Calculated properties

Compound & Symmetry & Theory & Remark & Formation energy [eV/atom] & lab value \\
\hline
InSb (indium monoantimonide) & Pmna & AM05 & doubtful: it includes the strain energy of another functional's geometry & 0.1 & InSb (F-43m): formation enthalpy = -30.5 kJ/mol \\
Tl2IBr3 & Ibam & r2SCAN+rVV10 & - & -0.6 & - \\